At the r2SCAN level, Hf4CoCuAs2 (No. 6) shows an E_above_hull of 36 meV atom⁻¹, a cohesive energy per atom of 5.70 eV/atom, a density of states at the Fermi energy of 0.52 per eV per atom, a bare Sommerfeld coefficient of 9.84 mJ/(mol K²), a volumetric mass density of 11.87 g/cm3 and a formation enthalpy with spin-orbit coupling of -0.729 eV/atom.
At the r²SCAN+rVV10 level, Y4BCl5 (No. 12) shows an E_above_hull of 10 meV atom⁻¹, a cohesive energy per atom of 5.03 eV/atom, a density of states at the Fermi energy of 0.35 per eV per atom, a bare Sommerfeld coefficient of 8.2 mJ/(mol K²) and a volumetric mass density of 3.75 g/cm3.
At the r2SCAN level, CaY2Sn9 (No. 123) shows an E_above_hull of 68 meV atom⁻¹, a cohesive energy per atom of 3.69 eV/atom, a density of states at the Fermi energy of 0.54 per eV per atom, a bare Sommerfeld coefficient of 15.2 mJ/(mol K²), a volumetric mass density of 6.81 g/cm3 and a formation enthalpy with spin-orbit coupling of -0.387 eV/atom.
According to r2SCAN, Co5RhPt6 (No. 71) has an E_above_hull of 0.0 meV atom⁻¹, a cohesive energy per atom of 5.39 eV/atom, a density of states at the Fermi energy of 0.50 per eV per atom, a bare Sommerfeld coefficient of 14.3 mJ/(mol K²), a volumetric mass density of 15.85 g/cm3 and a formation enthalpy with spin-orbit coupling of -0.118 eV/atom.
According to PBEsol+DMFT, a (110)-oriented NiCuTe surface (No. 216) (4.1 Å thick film) has a Sommerfeld parameter γ of 16.347 mJ/(mol K²).
At the PBEsol+DMFT level, Ni3Pt3Al2 (No. 69) shows a Sommerfeld parameter γ of 35.864 mJ/(mol K²).
According to PBEsol, TaTiW2 (Fm-3m) has a lowest zone-centre optic mode frequency (negative when imaginary) of 141.8 1/cm, an average linear CTE at room temperature of 6.271 ppm/°C, an average Grüneisen parameter at room temperature of 1.741, a CP(T = 300 K) of 98.56 J/(mol K) and an entropy at 298.15 K of 139.24 J/(mol K).
At the PBEsol+DMFT level, LaPd3B (Pm-3m) shows a Sommerfeld parameter γ of 8.630 mJ/(mol K²).
At the r2SCAN level, Cu5ZnAl4 (No. 123) shows an E_above_hull of 42 meV atom⁻¹, a cohesive energy per atom of 3.71 eV/atom, a density of states at the Fermi energy of 0.23 per eV per atom, a bare Sommerfeld coefficient of 5.5 mJ/(mol K²) and a volumetric mass density of 6.38 g/cm3.
At the r²SCAN+rVV10 level, Ca6AuBi5 (No. 65) shows an E_above_hull of 116 meV atom⁻¹, a cohesive energy per atom of 3.34 eV/atom, a density of states at the Fermi energy of 0.42 per eV per atom, a bare Sommerfeld coefficient of 11.8 mJ/(mol K²), a volumetric mass density of 7.02 g/cm3 and a formation enthalpy with spin-orbit coupling of -0.852 eV/atom.
At the r2SCAN level, LaPt2Ge (No. 62) shows an E_above_hull of 37 meV atom⁻¹, a cohesive energy per atom of 5.85 eV/atom, a density of states at the Fermi energy of 0.26 per eV per atom, a bare Sommerfeld coefficient of 2.44 mJ/(mol K²), a volumetric mass density of 12.51 g/cm3 and a formation enthalpy with spin-orbit coupling of -1.026 eV/atom.
When ZnS (R3m) is measured, the volume is 19.85 Å³/atom (15-layer polytype, diffraction). When ZnS (F-43m) is measured, the heat capacity is 45.76 J/(mol K) (298.15 K, evaluated compilation). When ZnS (phase not stated) is measured, the density is 4100 kg/m³ (Ag-activated scintillator). When ZnS (zincblende, F-43m) is measured, the bulk modulus is 77.6 GPa. At the r2SCAN level, 15R-ZnS shows a mean atomic volume Vat (T = 300 K) of 19.75 A^3/atom, a density ρ at room temperature of 4.10 g/cm3, a static bulk modulus of 78 GPa, an incompressibility at 0 K of 77 GPa, an incompressibility at room temperature of 76 GPa and an isobaric heat capacity at room temperature of 45.4 J/(mol K).
At the r2SCAN level, La4CrGa12 (No. 229) shows an E_above_hull of 101 meV atom⁻¹, a cohesive energy per atom of 3.68 eV/atom, a density of states at the Fermi energy of 0.40 per eV per atom, a bare Sommerfeld coefficient of 16.0 mJ/(mol K²) and a volumetric mass density of 6.68 g/cm3.
At the r2SCAN level, Co3Rh (No. 194) shows an E_above_hull of 19 meV atom⁻¹, a cohesive energy per atom of 4.90 eV/atom, a density of states at the Fermi energy of 0.71 per eV per atom, a bare Sommerfeld coefficient of 6.72 mJ/(mol K²) and a volumetric mass density of 9.98 g/cm3.
At the r2SCAN level, Mg2YAg (No. 216) shows a lowest zone-centre optic mode frequency (negative when imaginary) of 102.8 1/cm, an average linear CTE at room temperature of 18.11 ppm/°C, an average Grüneisen parameter at room temperature of 1.676, a CP(T = 300 K) of 98.56 J/(mol K) and an entropy at 298.15 K of 149.52 J/(mol K).
At the r2SCAN level, ScNiZn (No. 62) shows an E_above_hull of 20 meV atom⁻¹, a cohesive energy per atom of 3.84 eV/atom, a density of states at the Fermi energy of 0.49 per eV per atom, a bare Sommerfeld coefficient of 3.48 mJ/(mol K²) and a volumetric mass density of 6.12 g/cm3.